rutile nickelous fluoride (NiF2) / harmonic phonons (r2SCAN+U, with PBE+U's Born charges) / vibrational entropy at 298 K by r2SCAN+U: 64.5 J/(mol K) / lowest phonon among the waves that double the cell (negative if imaginary) by r2SCAN+U: 93 cm⁻¹ / ratio of the lowest phonon gap's upper edge to its lower (1 if there is no gap) by r2SCAN+U: 1 / highest phonon at Γ without the LO shift by r2SCAN+U: 536 cm⁻¹ / most imaginary phonon (negative, or 0 if there is none) by r2SCAN+U: 0 cm⁻¹ / lowest optical phonon at Γ (negative if imaginary) by r2SCAN+U: 63 cm⁻¹; vs measured: standard entropy = 73.59 J/(mol K) (298.15 K, evaluated compilation)
double perovskite Ba2CoWO6 / harmonic phonons (r2SCAN+U, with PBE+U's Born charges) / vibrational entropy at 298 K by r2SCAN+U: 235 J/(mol K) / lowest phonon among the waves that double the cell (negative if imaginary) by r2SCAN+U: 74 cm⁻¹ / ratio of the lowest phonon gap's upper edge to its lower (1 if there is no gap) by r2SCAN+U: 1.06 / highest phonon at Γ without the LO shift by r2SCAN+U: 812 cm⁻¹ / most imaginary phonon (negative, or 0 if there is none) by r2SCAN+U: 0 cm⁻¹ / lowest optical phonon at Γ (negative if imaginary) by r2SCAN+U: 120 cm⁻¹; vs measured: highest zone-centre phonon = 800 cm⁻¹ (powder, Raman)
Na3CoF6 in P21/c / harmonic phonons (r2SCAN+U, with PBEsol+U's Born charges) / vibrational entropy at 298 K by r2SCAN+U: 262 J/(mol K) / lowest phonon among the waves that double the cell (negative if imaginary) by r2SCAN+U: 43 cm⁻¹ / ratio of the lowest phonon gap's upper edge to its lower (1 if there is no gap) by r2SCAN+U: 1.05 / highest phonon at Γ without the LO shift by r2SCAN+U: 526 cm⁻¹ / most imaginary phonon (negative, or 0 if there is none) by r2SCAN+U: 0 cm⁻¹ / lowest optical phonon at Γ (negative if imaginary) by r2SCAN+U: 69 cm⁻¹
elpasolite-type K2LiFeF6 in Fm-3m / harmonic phonons (r2SCAN+U, with PBE+U's Born charges) / vibrational entropy at 298 K by r2SCAN+U: 259 J/(mol K) / lowest phonon among the waves that double the cell (negative if imaginary) by r2SCAN+U: 76 cm⁻¹ / ratio of the lowest phonon gap's upper edge to its lower (1 if there is no gap) by r2SCAN+U: 1.15 / highest phonon at Γ without the LO shift by r2SCAN+U: 534 cm⁻¹ / most imaginary phonon (negative, or 0 if there is none) by r2SCAN+U: 0 cm⁻¹ / lowest optical phonon at Γ (negative if imaginary) by r2SCAN+U: 90 cm⁻¹